First-principles data

Q: What does r²SCAN give for Cs3YF6 (cesium yttrium fluoride) in I4/mmm?
A: The dE_g/dP is 15.8 meV/GPa, the calculated derivative of the band gap with respect to ln V is -0.29 eV, the calculated direct-gap volume deformation potential a_V is -0.21 eV and the bulk modulus of elasticity is 18.2 GPa.

Task: estimate the r²SCAN+rVV10 result for a (100)-oriented surface of Mg2CdZn2Te5 (magnesium cadmium zinc telluride) in I-4m2 (Mg2CdZn2Te5 termination above Mg2CdZn2Te5).
Answer: Cd surface-atom displacement along the outward normal, referenced to the slab center -0.61 Å, Mg surface-atom displacement along the outward normal, referenced to the slab center -0.49 Å and Zn surface-atom displacement along the outward normal, referenced to the slab center -0.59 Å

Task: estimate the PBEsol result for KCl2F in P4/mmm (remark: doubtful).
Answer: directional harmonic mean hole mass ⟨1/m_h*⟩⁻¹ 2.079 m_e

Q: What does r²SCAN give for LaMgAuAl2 intermetallic in Imm2?
A: The density of states at the Fermi level with spin-orbit coupling is 0.48 per eV per atom.

Q: What does TPSSh give for InGa5P3As3 in P3m1?
A: The volume per atom is 23 Å³ per atom.

Q: What does r²SCAN give for NbCo6Ti5 intermetallic in Cmmm?
A: The lattice parameter along the a axis is 4.241 Å, the unit-cell parameter b is 12.73 Å, the c lattice constant is 6.021 Å, the D_calc is 7.005 g cm⁻³ and the ⟨d_NN⟩ is 2.579 Å.

Task: estimate the r²SCAN+rVV10 result for Ba2LaGaSe5 (barium lanthanum gallium selenide) in Cmc2_1.
Answer: hole effective mass along the b axis 0.35 m_e, hole effective mass along [100] 2.5 m_e and c-axis hole mass m_h,c 3.4 m_e

Task: estimate the r²SCAN result for LaPt2Ga2 intermetallic in I4/mmm.
Answer: volume per atom 20 Å³ per atom

Task: estimate the r²SCAN result for ScW3B4 (scandium tungsten boride) in Pmm2.
Answer: Drude plasma frequency 3.50 eV, root-mean-square Fermi velocity 4.94 ×10⁵ m/s, electrical resistivity times electron MFP 21.4 ×10⁻¹⁶ Ω m², lowest Drude plasma frequency 2.69 eV, largest intraband plasma frequency 4.09 eV and ρλ along the most favorable axis 17.0 ×10⁻¹⁶ Ω m²

Q: What does PET-OMAD-S (machine-learned potential) give for CuAu-ordered copper indium diselenide (remark: without LO-TO splitting)?
A: The top zone-centre optical mode is 204 cm-1.
In the lab, CuInSe2 (I-42d) shows a highest zone-centre phonon of 212 cm⁻¹ (unpolarised far-infrared reflectivity).

Task: estimate the r²SCAN result for CdS2 in Pnnm.
Answer: magnetization M 0.0 μB/atom

Task: estimate the r²SCAN result for Ca2PbOsO6 (calcium lead osmium oxide) in R3.
Answer: on-site magnetic moment m_Os 0.91 μB